Computed values

| Compound | Space group | Case | Theory | Cell volume per atom [Å³ per atom] | lab value |
|---|---|---|---|---|---|
| NaCu9Si3 | C2/m | - | DFT-r2SCAN | 12.7 | - |
| Al2Nb5C3 | R-3m | - | optB88-vdW | 14.0 | - |
| Ni2Fe3 | P-3m1 | - | DFT-PBEsol | 12.3 | - |
| BiInO3 | R3c | - | DFT-HSE06 | 14.6 | BiInO3 (Pna21): volume = 13.99 Å³/atom (diffraction) |
| rock-salt PaAs | - | - | DFT-r2SCAN | 24.1 | - |
| Al2InN3 | Cc | - | DFT-r2SCAN | 11.9 | - |
| Cu7In | Fm-3m | - | DFT-r2SCAN | 12.7 | - |
| ZrSb2 | I4/mcm | - | MACE-MPA-0 (machine-learned potential) | 24.5 | ZrSb2 (Pnnm): volume = 24.13 Å³/atom (diffraction) |
| Pt3K2CsP2 | R-3m | - | r2SCAN+rVV10 | 23.9 | - |
| Li7O2Cl3 | I4/mmm | - | PET-OMat-S (machine-learned potential) | 12.8 | - |
| C2H3KN8O2 | P-1 | - | r2SCAN+rVV10 | 10.6 | volume = 11.16 Å³/atom (293 K, diffraction) |
| BiY | P63/mmc | - | r2SCAN+rVV10 | 32.0 | - |
| Ti2Ba3O7 | Imm2 | - | DFT-PBEsol | 14.0 | - |
| GeSi7 | Cmm2 | - | DFT (LDA) | 21.4 | - |
| CoRhIrV | Pmmm | at 2 GPa | DFT (LDA) | 12.2 | - |
| Ga4Co5Ge | P4/mmm | - | DFT-r2SCAN | 11.7 | - |
| CsScS2 | R-3m | - | r2SCAN+rVV10 | 25.5 | - |
| α-AlF3 | R-3c | - | DFT-r2SCAN | 10.8 | volume = 10.90 Å³/atom (diffraction) |
| IrVTi2 | P42/mmc | - | DFT-r2SCAN | 14.8 | - |
| Ir2NiO5 | C2/c | - | r2SCAN+U | 10.7 | - |
| TiZrCa2Si2O10 | P-1 | - | DFT-r2SCAN | 12.1 | - |
| Ag2PuBr6 | P21/c | - | r2SCAN+rVV10 | 28.7 | - |
| Mo2V3HfGe4 | Amm2 | - | PET-OMat-S (machine-learned potential) | 15.4 | - |
| AlTi5 | Cmmm | -0.8% biaxial strain in the (001) plane | DFT-PBEsol | 16.2 | - |
| C3H12NNaO8P2 | P-1 | - | r2SCAN+rVV10 | 8.8 | volume = 8.98 Å³/atom (120 K, diffraction) |
| Cd2GeSiAs4 | I-4 | - | PET-MAD-S 1.6 (machine-learned potential) | 24.6 | - |
| Fe4TiSc | F-43m | - | MACE-MPA-0 (machine-learned potential) | 13.7 | - |
| Ga2Ba4Te2S5 | P4/mbm | - | r2SCAN+rVV10 | 28.2 | - |
| ZnCu2CdSc4 | R-3m | -1.5% biaxial strain in the (0001) plane | DFT-r2SCAN | 18.2 | - |
| Cd3ZnBa | I4mm | - | PET-OMat-S (machine-learned potential) | 27.7 | - |
| AlGaCdS4 | I-4 | - | DFT-r2SCAN | 22.8 | - |
| GaAl3N4 | P-4m2 | +1% biaxial strain in the (100) plane | DFT-r2SCAN | 10.8 | - |